At the r²SCAN + SOC level, p-type conduction in orthorhombic bismuth(III) oxide (Pbcn, no. 60) shows a S (300 K, doping 1e+18 cm⁻³) of 638 μV K⁻¹, a S (300 K, doping 1e+19 cm⁻³) of 440 μV K⁻¹, a S (300 K, doping 1e+20 cm⁻³) of 248 μV K⁻¹ and a S (300 K, doping 1e+21 cm⁻³) of 81 μV K⁻¹. At the DFT (PBEsol) level, In3Al2AsSb4 (C2) shows a formation energy of -0.1 eV per atom. At the a hybrid's calculation of manganese's light (HSE06 ΔSCF on r²SCAN+U's structure, scaled to measurement) level, monoclinic Zn₄O(AsO₄)₂ (P2₁/c, no. 14) shows a Mn²⁺ emission energy of 1.659 eV. At the HSE06 + SOC level, Bi3SbS6 (P21/m) shows an electrical conductivity per relaxation time σ/τ of the undoped material in its most conductive direction at 600 K of 0.00016 ×10¹⁸ per Ω m s, an electrical conductivity per relaxation time σ/τ of the undoped material in its most conductive direction at 900 K of 0.012 ×10¹⁸ per Ω m s, an intrinsic conductivity per relaxation time σ/τ at 600 K along the second most conductive axis of 8.8e-05 ×10¹⁸ per Ω m s, an intrinsic conductivity per relaxation time σ/τ at 900 K along the second most conductive axis of 0.0059 ×10¹⁸ per Ω m s, a smallest eigenvalue of the σ/τ tensor at zero doping and 600 K of 2.6e-05 ×10¹⁸ per Ω m s and a smallest eigenvalue of the σ/τ tensor at zero doping and 900 K of 0.0019 ×10¹⁸ per Ω m s. At the HSE06 hybrid DFT level, Li2NpZrO6 (R3) shows a calculated band gap of 3.9 eV. According to an optimally tuned hybrid (PBE-based), orthorhombic BiGaO₃ (Pcca, no. 54) has a tuned percentage of short-range HF exchange of 22.8 % and a quadratic spread of the Wannier function used to tune the functional of 1.00 Å². According to r2SCAN meta-GGA, V2NiSi (P4/mmm) has a bare intraband plasma frequency ħω_p of 4.07 eV, a lowest principal unscreened plasma frequency of 2.93 eV, a lowest volume plasmon energy Ep of 19.78 eV, a localized surface plasmon resonance quality factor −ε1/ε2 at 633 nm of 0.13, a solar absorptance of an opaque sample of 42 % and a visible light transmittance of a 10 nm film of 23 %. According to r2SCAN meta-GGA, tetragonal Mn₃Pt₁₂In (P4/mmm, no. 123) has a calculated band gap of 0.0 eV. According to HSE06 hybrid DFT, cubic Ti₄Pd₃PtGe₄ (P4̄3m, no. 215) has an energy of mixing ΔE_mix (reference states: TiPtGe and TiPdGe, both in space group F4̄3m) of 1.315 meV per atom. According to HSEsol, triclinic Mg₇Cd₈Zn₁₆SnTe₃₂ (P1, no. 1) has a mean atomic volume of 31 Å3/atom. According to r²SCAN+rVV10, non-crystalline Ge–Te–Se (50 at.% Ge, 19 at.% Te and 31 at.% Se) (remark: a learned potential made the glass; this method failed its lab check; its conductivities tend to be low) has an AF thermal conductivity at 600 K of 0.193 W/m-K. According to PET-MAD-S 1.6 (machine-learned potential), triclinic CdHg₅S₂Se₄ (P1, no. 1) ((001) biaxial strain, ε = -1%) has a minimum optical phonon frequency ω_min at the Γ point (imaginary modes negative) of 18.30 cm^-1. According to r²SCAN+rVV10 with HSE06 band edges, a Se vacancy in orthorhombic CsTmZnSe₃ (Cmcm, no. 63) (Wyckoff site 8f, x = 0, y = 0.38, z = 0.56) (remark: further charges may be stable) has a luminescence band width at 300 K for capture of an electron by the defect with charge +1 of 0.50 eV. According to r2SCAN meta-GGA, cubic LaPd₃Rh₄O₁₂ (Im3̄, no. 204) has a principal EFG component Vzz at the La site of 0.00 ×10²¹ V/m², a principal EFG component Vzz at the Rh site of 4.09 ×10²¹ V/m², an asymmetry parameter η of the Rh EFG tensor of 0.00, a principal EFG component Vzz at the O site of -9.96 ×10²¹ V/m², an asymmetry parameter η of the O EFG tensor of 0.53 and an unsigned quadrupole coupling constant (QCC) of O of 6.17 MHz. At the r²SCAN+SOC level, tetragonal tin carbide (P4₂/mnm, no. 136) shows a calculated direct gap Eg,dir of 1.242 eV. At the r2SCAN meta-GGA level, hexagonal Zr₃Ir₂Au₃ (P6̄2m, no. 189) shows an interband contribution to ε2 at 3 eV of 16 and an interband contribution to ε2 at 5 eV of 10. At the r2SCAN meta-GGA level, tetragonal Rb₃KO₂ (P4̄m2, no. 115) (remark: without LO-TO splitting) shows a top zone-centre optical mode of 293 cm^-1. At the r2SCAN meta-GGA level, tetragonal NaGdRe₄O₁₆·4H₂O (P4̄n2, no. 118) shows a phonon free energy at 50 K of 127 meV per atom, a phonon free energy at 100 K of 124 meV per atom, a phonon free energy at 200 K of 112 meV per atom, a phonon free energy at 298 K of 93 meV per atom, a phonon free energy at 600 K of 5 meV per atom and a phonon free energy at 1000 K of -160 meV per atom. At the r2SCAN meta-GGA level, tetragonal SrMg₂PtGe (I4mm, no. 107) shows a 11 component of the elastic stiffness tensor in Voigt notation of 105 GPa, a 12 component of the elastic stiffness tensor in Voigt notation of 25.8 GPa, a 13 component of the elastic stiffness tensor in Voigt notation of 50.5 GPa, a 33 component of the elastic stiffness tensor in Voigt notation of 107 GPa, a 44 component of the elastic stiffness tensor in Voigt notation of 26.7 GPa and a 66 component of the elastic stiffness tensor in Voigt notation of 31.2 GPa. At the r²SCAN+U+rVV10 level, tetragonal Cs₄FeSbCl₁₂ (P4/mmm, no. 123) shows an antimony 5p occupation number per atom of 2.2, a chlorine 3p occupation number per atom of 5.5 and a Cl 3p-band center vs. VBM (occupied states) of -1.99 eV. According to r2SCAN meta-GGA, DyAgSb2 (P4/nmm) has a σ_abs/V for a small spherical nanoparticle in water at λ = 400–700 nm of 14 μm²/μm³ and a σ_abs/V for a small spherical nanoparticle in water at λ = 700–1350 nm of 6.3 μm²/μm³. At the r²SCAN with HSE06 band edges level, Gd on the Li site in ferroelectric lithium tantalate (R3c, no. 161) (remark: further charges may be stable) shows a number of unpaired non-4f electrons (q = +2) of 0.00 and a number of unpaired non-4f electrons (q = +1) of 1. According to r²SCAN+rVV10, triclinic C₁₅H₁₄Cl₂ (P1̄, no. 2) has an average Bader charge of C of -0.01 e, an average Bader charge of H of 0.05 e and an average Bader charge of Cl of -0.27 e. At the r2SCAN meta-GGA level, triclinic RuAs₄ (P1̄, no. 2) shows a magnetic moment per atom of 0.0 μB per atom. At the r2SCAN meta-GGA level, the (100) surface of Mn11Pd21 (P4/mmm) (ending in Mn2Pd6 over Mn4Pd4 and, on the other side, ending in Mn4Pd4 over MnPd7) shows a mean surface energy γ of 1.67 J/m2 and an average of the principal surface stresses (mean of both faces, tension positive) of 1.5 N/m. At the PET-OMat-S (machine-learned potential) level, orthorhombic Ir₄CuNi₃ (Fmm2, no. 42) shows a mean atomic volume of 13 Å3/atom. At the r2SCAN meta-GGA level, PdPt2AsTe (P21/m) shows a unit-cell edge length a of 6.438 Å, a lattice parameter b of 3.814 Å, a lattice parameter c of 7.876 Å, a theoretical density of 12.01 g/cc, an avg. NN distance rNN of 2.456 Å and a lattice angle β of the conventional cell of 90.60 deg. At the r²SCAN shifted to the HSE06 gap + SOC level, tetragonal Fr₃Pb₂F₇ (I4/mmm, no. 139) shows a long-wavelength refractive index of 1.71, a high-frequency dielectric constant of 2.94, a n(589 nm) of 1.76, a zero-frequency electronic birefringence Δn(0) of 0.008, a double refraction for 589 nm light of 0.016 and a constringence of 22. At the r2SCAN meta-GGA level, the (001) face of orthorhombic EuMgPb (Pnma, no. 62) (outermost layer Eu, subsurface Pb) shows a direction-averaged surface stress (tensile positive) of 0.5 N/m. At the r2SCAN meta-GGA level, orthorhombic AgIrF₇ (Pnma, no. 62) shows a magnetic moment per atom of 0.0 μB per atom. According to r²SCAN with HSE06 band edges, Ge vacancy in Ge3N4 (P31c) (site 6c at 0.09 0.83 0.3) (remark: further charges may be stable) has a (−3/−2) level relative to the valence band maximum of 2.90 eV, a (−3/−2) level's depth below the conduction band minimum of 0.89 eV, a (−4/−3) level relative to the valence band maximum of 3.03 eV and a (−4/−3) level's depth below the conduction band minimum of 0.77 eV. At the PBEsol on HSE06 bands + SOC level, half-Heusler ScPtSb shows a spherically averaged electron mobility μn (300 K) of 53.79 cm² V⁻¹ s⁻¹ and a Tr(μh)/3 at T = 300 K of 734.5 cm² V⁻¹ s⁻¹.